First-principles data

Ca7CuPt2O12 in #5 | optPBE-vdW | calculated widest gap near the Fermi level 1.500 eV | calculated gap between filled and empty levels 0.645 eV
stannite-type Cu2HgSnS4, tellurium atom occupying a tin lattice site, 1 out of 5 | PBEsol0 | calculated widest gap near the Fermi level 1.600 eV | calculated gap between filled and empty levels 1.600 eV [lab value: undoped Cu2HgSnS4 (I-42m): optical gap = 0.9 eV (at an unstated temperature)]
HfTiGe2O8 in #8 | DFT-HSE06 | calculated widest gap near the Fermi level 4.604 eV | calculated gap between filled and empty levels 4.604 eV